{"formula": "La2CuO4 (Cmce, 28 atoms per cell, powder X-ray diffraction)", "source": "measured", "cell volume": "384 Å³, or 13.71 Å³ per atom"}
{"formula": "La9Sb5O5 (P4/n, Z = 2, diffraction)", "source": "measured", "cell volume": "1013 Å³, or 26.66 Å³ per atom"}
{"formula": "Ba24Ge100 (P4132, 124 atoms per cell, 298 K, XRD)", "source": "measured", "cell volume": "3089 Å³, or 24.91 Å³ per atom"}
{"formula": "C9H6N2O5 (P-1, 44 atoms per cell, 293 K, diffraction)", "source": "measured", "cell volume": "458.4 Å³, or 10.42 Å³ per atom"}
{"formula": "PrCo4B (P6/mmm, Z = 2)", "source": "measured", "cell volume": "155.8 Å³, or 12.99 Å³ per atom"}
{"formula": "Y3Fe5O12 (Ia-3d, 160 atoms per cell, diffraction)", "source": "measured", "cell volume": "1895 Å³, or 11.84 Å³ per atom"}
{"formula": "CeNiAsO (P4/nmm, 8 atoms per cell, powder, X-ray diffraction)", "source": "measured", "cell volume": "134.6 Å³, or 16.83 Å³ per atom"}
{"formula": "YPt2 (Fd-3m, Z = 8, diffraction)", "source": "measured", "cell volume": "434.8 Å³, or 18.12 Å³ per atom"}
{"formula": "Ba5AlIr2O11 (Pnma, 76 atoms per cell, diffraction)", "source": "measured", "cell volume": "1211 Å³, or 15.93 Å³ per atom"}
{"formula": "Al3Zr (tetragonal, I4/mmm, Z = 4)", "source": "measured", "cell volume": "279.3 Å³, or 17.46 Å³ per atom"}
{"formula": "Mg3Pr (Fm-3m, 16 atoms per cell)", "source": "measured", "cell volume": "408.5 Å³, or 25.53 Å³ per atom"}
{"formula": "AgAsZn (cubic fluorite-like, F-43m, Z = 4)", "source": "measured", "cell volume": "206.6 Å³, or 17.22 Å³ per atom"}
{"formula": "LiAg (CsCl type (B2), Pm-3m, 2 atoms per cell, at 49.88 at.% Li, X-ray diffraction)", "source": "measured", "cell volume": "31.82 Å³, or 15.91 Å³ per atom"}
{"formula": "HgCr2Se4 (spinel, Fd-3m, 56 atoms per cell)", "source": "measured", "cell volume": "1240 Å³, or 22.14 Å³ per atom"}
{"formula": "H4PtC2Cl2 (P-1, 54 atoms per cell, 293 K, diffraction)", "source": "measured", "cell volume": "762 Å³, or 14.11 Å³ per atom"}
{"formula": "HoAu2Si2 (ThCr2Si2 type, I4/mmm, 10 atoms per cell, X-ray powder diffraction)", "source": "measured", "cell volume": "180.6 Å³, or 18.06 Å³ per atom"}
{"formula": "GdZn5 (P6/mmm, 6 atoms per cell, diffraction)", "source": "measured", "cell volume": "105.8 Å³, or 17.63 Å³ per atom"}
{"formula": "C20H20AsF6O4S12 (P-1, Z = 1, 293 K, diffraction)", "source": "measured", "cell volume": "785.9 Å³, or 12.47 Å³ per atom"}
{"formula": "TlSe (TlSe type (tI16), I4/mcm, Z = 8)", "source": "measured", "cell volume": "452.9 Å³, or 28.31 Å³ per atom"}
{"formula": "LiCoO2 (layered α-NaFeO2 type (HT), R-3m, hexagonal axes, 12 atoms per cell, powder, hydrothermally synthesised, XRD)", "source": "measured", "cell volume": "96.49 Å³, or 8.04 Å³ per atom"}
{"formula": "GaSb (zincblende, F-43m, Z = 4)", "source": "measured", "cell volume": "230.3 Å³, or 28.79 Å³ per atom"}
{"formula": "HO (P41212, Z = 8, diffraction)", "source": "measured", "cell volume": "131.9 Å³, or 8.24 Å³ per atom"}
{"formula": "MnPb8(Si2O7)3 (barysilite, R-3c, hexagonal axes, 216 atoms per cell)", "source": "measured", "cell volume": "3199 Å³, or 14.81 Å³ per atom"}
{"formula": "Ca2MgNi9 (PuNi3 type, R-3m, hexagonal axes, 36 atoms per cell)", "source": "measured", "cell volume": "508.3 Å³, or 14.12 Å³ per atom"}
{"formula": "NaBiF6 (R-3, hexagonal axes, 24 atoms per cell, diffraction)", "source": "measured", "cell volume": "392.5 Å³, or 16.36 Å³ per atom"}
{"formula": "RhSm (CsCl type, Pm-3m, 2 atoms per cell, 298 K)", "source": "measured", "cell volume": "41.64 Å³, or 20.82 Å³ per atom"}
{"formula": "RhV3 (A15, Pm-3n, Z = 2)", "source": "measured", "cell volume": "109.5 Å³, or 13.69 Å³ per atom"}
{"formula": "Li2GaAu (F-43m, 16 atoms per cell, diffraction)", "source": "measured", "cell volume": "236.9 Å³, or 14.81 Å³ per atom"}
{"formula": "YTc2 (MgZn2 type (C14), P63/mmc, Z = 4)", "source": "measured", "cell volume": "221.2 Å³, or 18.43 Å³ per atom"}
{"formula": "RhSn (P213, Z = 4, powder XRD)", "source": "measured", "cell volume": "135 Å³, or 16.88 Å³ per atom"}
{"formula": "Rb2TcBr6 (K2PtCl6 type, Fm-3m, 36 atoms per cell)", "source": "measured", "cell volume": "1144 Å³, or 31.79 Å³ per atom"}
{"formula": "Fe2TiO4 (spinel, Fd-3m, Z = 8, ambient conditions)", "source": "measured", "cell volume": "622.3 Å³, or 11.11 Å³ per atom"}